Simulation summary

We ran DFT-HSE06 on cubic Na3AlH6 and found that its calculated direct gap E_g^dir is 3.83 eV. We ran SCAN on a 2D slab of InGaSeTe (under an in-plane biaxial strain of +1.2%) (remark: doubtful) and found that its ionization energy is 5.2 eV. When TaRe2 in P-3m1 is calculated with DFT-PBEsol, the crystal density is 19.79 g/cm^3, the ⟨d_NN⟩ is 2.702 angstrom, the cell length a is 4.412 angstrom, the lattice constant c is 2.754 angstrom and the mean Re-site bond distance (CN = 8) is 2.722 angstrom. When LiNdSb2 in P4/nmm is calculated with r2SCAN+rVV10, the formation energy from the elements is -1.0 eV per atom. When Au2Se in Pn-3m is calculated with r2SCAN+rVV10, the crystal density is 9.42 g/cm^3 and the atomisation energy per atom is 3.34 eV per atom. We ran r2SCAN, averaged at 300 K on BaCu2O2 in I41/amd and found that its direction-averaged hole mass is 1.624 m_e. We ran r2SCAN+rVV10 on RbAuBr4 in C2/c and found that its formation energy from the elements is -0.9 eV per atom. As measured, RbAuBr4 (P21/c) has a formation enthalpy of -497.5 kJ/mol (isoperibol solution calorimetry). We ran DFT-r2SCAN on As8P8Te4 in P21/c (remark: the crystal is unstable) and found that its energy release (−ΔE) on reactive uptake of O2 is 5.98 eV per molecule. When NiCr3O7 in R-3 is calculated with PBE+U, the formation energy from the elements is -1.8 eV per atom. We ran DFT-r2SCAN on HgCdSe2 in P-4m2 and found that its cell volume per atom is 29 Å^3/atom. When MgLi2O2 in P-3m1 is calculated with MACE-MPA-0+D3(BJ) (machine-learned potential), the cell volume per atom is 9 Å^3/atom. When Ca2TiO4 in Pbam is calculated with DFT-HSE06, the total magnetic moment per atom is 0.0 μB per atom. When Cu2ZrBr6 in R-3 is calculated with r2SCAN+rVV10, the electron effective mass averaged in the layer plane is 1.34 m_e. We ran r2SCAN, of the electrons alone, at long wavelengths on Cs2PbCl2F2 in I4/mmm and found that its linear birefringence is 0.083 and its index of refraction (n) is 1.692. We ran DFT-PBEsol on Ca2YF7 in P-1 and found that its cell volume per atom is 12 Å^3/atom. When YMnCo4 in Cmmm is calculated with DFT-r2SCAN, the total magnetic moment per atom is 1.6 μB per atom. We ran DFT-r2SCAN on L12 ScAl3 ((111) biaxial strain, ε = +0.8%) and found that its electronic density of states near the Fermi level (within about 0.2 eV) is 0.308 states/eV per atom, its Fermi velocity averaged over the Fermi surface is 7.698 10⁵ m/s, its direction-averaged Drude plasma frequency is 5.881 eV, its intraband plasma energy for polarisation parallel to the basal plane is 5.872 eV, its unscreened plasma frequency along c is 5.897 eV and its product of resistivity and electron mean free path, averaged over directions is 13.34 10⁻¹⁶ Ω m². When rock-salt SnSe in Fm-3m is calculated with DFT-PBEsol, the cell length a is 5.941 angstrom, the crystal density is 6.263 g/cm^3, the ⟨d_NN⟩ is 2.970 angstrom and the average distance d_avg from Se to the 6 nearest atoms is 2.970 angstrom. When it is measured, a = 6.02 Å (cF8). When SnSe (orthorhombic, Pnma) is measured, the density is 6.174 g/cm³. We ran DFT-r2SCAN on RbNaGe2I6 in P21 and found that its crystal density is 4.42 g/cm^3, its energy relative to the most stable decomposition products is 26 meV atom⁻¹ and its atomisation energy per atom is 2.52 eV per atom. When KPO3 in Cmc21 is calculated with r2SCAN+rVV10, the cell volume per atom is 16 Å^3/atom. As measured, KPO3 (Pnma) has a volume of 17.11 Å³/atom (diffraction). When KLiMgCl4 in Imma is calculated with a learned potential, which relaxed it where DFT didn't, the relaxed volume (MLIP only) is 24.93 Å^3/atom, the MLIP formation energy of the MLIP-relaxed structure is -2.127 eV per atom and the energy above hull after MLIP-only relaxation is 103 meV atom⁻¹. We ran PBEsol+DMFT at 600 K with a fixed double counting on Fe2Ir in P-3m1 (double counting: fixed, kelvin: 600) and found that its DMFT magnetic-ion character of the band-edge states (lesser of the two edge values, 0 if there is no gap or a broad band defines it) is 0.0 %. We ran DFT-r2SCAN on CaRe2P2 in I4/mmm and found that its cell volume per atom is 17 Å^3/atom. When cubic WO3 ((001) biaxial strain, ε = -1%) is calculated with GW (G₀W₀@PBE), the calculated E_gap is 0.9 eV. When unstrained WO3 (P21/c) is measured, the band gap is 2.7 eV (indirect).